compound & space group & case & experiment & functional & remark & result \\
\hline
NiAl(110) on HfO2(101) (tetragonal zirconia structure) & - & - & - & r²SCAN+rVV10 & this method failed a lab check: a work of adhesion's change between two substrates & work of separation 1.01 J/m²; work of adhesion (at most twice the metal's surface energy) 1.01 J/m²; contact angle 120 degrees \\
ordered In$_{0.6}$Ga$_{0.4}$P & I-4m2 & - & - & PET-OMAD-S (machine-learned potential) & - & bulk modulus 69 GPa \\
Y$_{2}$MnS$_{4}$ & Cmc2$_{1}$ & - & - & DFT-HSE06 & - & theoretical band gap 2.10 eV \\
HfPtSn & F-43m & - & volume = 20.94 Å³/atom (diffraction) & HSE06+D3 & - & volume 20.4 Å³/atom \\
HfS$_{3}$(001) covered by Sb$_{2}$Te$_{3}$(0001) & - & - & - & r²SCAN+rVV10 & - & work of separation 0.312 J/m²; shortest distance across 3.74 Å; interface dipole -0.248 eV \\
quadruple perovskite CaCu3Mn4O12 & Im-3 & (310) surface, ending in Cu (out of Cu2Mn2) over 3 O, from the bulk band edges & - & DFT-r2SCAN & - & surface electron affinity 5.09 eV \\
TiCr$_{2}$ in contact with diamond(001) & - & - & - & DFT-r2SCAN & - & interface energy 3.11 J/m² \\
monoclinic hafnia & - & Mn at an interstitial site (Mn$_{i}$) & - & DFT-HSE06 & - & zero phonon line (electron capture at charge +3) 3.54 eV; relaxation energy (electron capture at charge +3) 1.07 eV; mean phonon energy (electron capture at charge +3) 61 meV; lower bound on the Huang Rhys factor (electron capture at charge +3) 17.5; classical barrier to nonradiative capture (electron capture at charge +3) 1.44 eV; emission peak if radiative (electron capture at charge +3) 2.48 eV \\
Pd$_{4}$AuGa & Cmmm & - & - & DFT-r2SCAN & - & elastic constant (C44) 74.4 GPa; elastic constant (C55) 31.8 GPa; elastic constant (C66) 79.2 GPa \\
Y$_{2}$Au$_{3}$Si$_{2}$ & C2/m & - & - & DFT-r2SCAN & - & elastic constant (C11) 178 GPa; elastic constant (C12) 80.4 GPa; elastic constant (C13) 66.6 GPa; elastic constant (C22) 188 GPa; elastic constant (C23) 91.8 GPa; elastic constant (C33) 192 GPa \\
Y$_{2}$TeO$_{6}$ & P2$_{1}$/c & - & - & DFT-r2SCAN & - & rms displacement at 298 K (O, a) 0.084 Å; rms displacement at 298 K (O, b) 0.082 Å; rms displacement at 298 K (O, c) 0.092 Å \\
In2SiS3 & P-1 & (010) surface, ending in In over InS2 & - & r²SCAN+rVV10 & - & tensile surface stress averaged over directions -0.1 N/m \\